Calculated properties

Cu3Au-type Sc3In was studied in PET-OMAD-S (machine-learned potential) (remark: without LO-TO splitting), where its top zone-centre optical mode equals 224 cm^-1.

Within r²SCAN, HfIr3 in Pm-3m (+2.4% biaxial strain in the (001) plane) (remark: without LO-TO splitting) is found to have a top zone-centre optical mode of 166 cm^-1.

Within PET-OMAD-S (machine-learned potential), antifluorite Mg2Sn in Fm-3m (at 0.5 GPa) (remark: without LO-TO splitting) is found to have a top zone-centre optical mode of 213 cm^-1. As measured, Mg2Sn (antifluorite, Fm-3m) at ambient pressure has a highest zone-centre phonon of 221 cm⁻¹ (ceramic, 300 K, Raman spectroscopy).

Within GGA-PBEsol, MgAg2Zn in Fm-3m (remark: without LO-TO splitting) is found to have a top zone-centre optical mode of 248 cm^-1.

B2NP in Cm was studied in GFN1-xTB (tight binding) (remark: without LO-TO splitting), where its top zone-centre optical mode equals 994 cm^-1.

zinc-blende SiC (at 9 GPa) was studied in GGA-PBEsol (remark: without LO-TO splitting), where its top zone-centre optical mode equals 821 cm^-1. When SiC (3C (zinc blende), F-43m) at ambient pressure is measured, the highest zone-centre phonon is 797.5 cm⁻¹ (292 K, FTIR reflectance).

BeMoO4 in F-43m was studied in GGA-PBEsol (remark: without LO-TO splitting), where its top zone-centre optical mode equals 1041 cm^-1.

Within GGA-PBEsol, KLaO2 in R-3m (remark: without LO-TO splitting) is found to have a top zone-centre optical mode of 413 cm^-1.

Within LDA, NiCuAl2 in P4/mmm (remark: without LO-TO splitting) is found to have a top zone-centre optical mode of 380 cm^-1.

Within r²SCAN+D4, LiAl(CN2)2 in I-42d (remark: without LO-TO splitting) is found to have a top zone-centre optical mode of 2322 cm^-1.

cubic SrZrO3 was studied in r²SCAN (remark: without LO-TO splitting), where its top zone-centre optical mode equals 567 cm^-1.

beta-HgS in F-43m was studied in GGA-PBEsol (remark: without LO-TO splitting), where its top zone-centre optical mode equals 171 cm^-1. Experimentally, HgS (F-43m) has a highest zone-centre phonon of 177 cm⁻¹ (film, optical spectra).

CaGaGeH in P3m1 was studied in GGA-PBEsol (remark: without LO-TO splitting), where its top zone-centre optical mode equals 1187 cm^-1.

Ga3P2As in I-4m2 was studied in GGA-PBEsol (remark: without LO-TO splitting), where its top zone-centre optical mode equals 362 cm^-1.

Within PET-OMAD-S (machine-learned potential), ε-ZrH2 in I4/mmm (remark: without LO-TO splitting) is found to have a top zone-centre optical mode of 1250 cm^-1.

alpha-ThSi2-type LaSi2 was studied in GGA-PBEsol (remark: doubtful; without LO-TO splitting), where its top zone-centre optical mode equals 413 cm^-1.